Reported measurements

formula & method & volume of the conventional unit cell [Å³] \\
\hline
Fe2VO4 (spinel, Fd-3m, Z = 8) & experiment & 596.3 \\
Mg17Al12 (α-Mn type, I-43m, 58 atoms per cell, 300 K) & experiment & 1171 \\
RuS2 (pyrite, Pa-3, 12 atoms per cell) & experiment & 173.7 \\
LaBRh3 (Pm-3m, 5 atoms per cell, diffraction) & experiment & 77.09 \\
UOs2 (MgCu2 type, Fd-3m, 24 atoms per cell) & experiment & 421.4 \\
Sn5B2Ir6 (P-62m, 13 atoms per cell, diffraction) & experiment & 210.3 \\
YbCu4Pd (F-43m, Z = 4, polycrystal, X-ray powder diffraction) & experiment & 348.9 \\
Ba2Si3Ag (Fddd, Z = 16, diffraction) & experiment & 2525 \\
Sn3PO4F3 (R3, hexagonal axes, Z = 3, single crystal, 295 K, single-crystal X-ray diffraction) & experiment & 563.1 \\
EuNi5 (P6/mmm, Z = 1, experimental value quoted from Buschow) & experiment & 82.82 \\
LiAl2Rh (Fm-3m, Z = 4, diffraction) & experiment & 213.5 \\
Na7AlH2C4O12F4 (P-1, Z = 1, diffraction) & experiment & 329.4 \\